First-principles data

PBEsol+D3(BJ) predicts that wurtzite ZnS (+3% (0001) biaxial strain, out-of-plane dimension fixed) has a me* of 0.17 mₑ. In experiments on unstrained ZnS (P63mc), the electron mass is 0.28 m_e (experimental value quoted from Madelung's 1992 compilation). PBE gives In2Al8P5Sb2As3 [Cm, #8] a me* of 0.36 mₑ. r²SCAN predicts that MgAl2GeN4 [I-4] has a me* of 0.28 mₑ. PBEsol gives ordered Ge0.5Si2.5N4 [Pm, #6] (+2.4% (010) biaxial strain, out-of-plane dimension fixed) a me* of 0.44 mₑ. r²SCAN predicts that Pb2ZrTiO6 [I4mm, #107] has a me* of 1.01 mₑ. r2SCAN+rVV10 gives TlAlSe2 [I4/mcm, #140] a me* of 0.29 mₑ. r²SCAN gives K2InAlS4 [I-4, #82] a me* of 0.43 mₑ. GFN1-xTB (tight binding) predicts that CuBr [P63mc, #186] has a me* of 0.32 mₑ. When CuBr (cubic (Td), F-43m) is measured, the electron mass is 0.25 m_e (single crystal).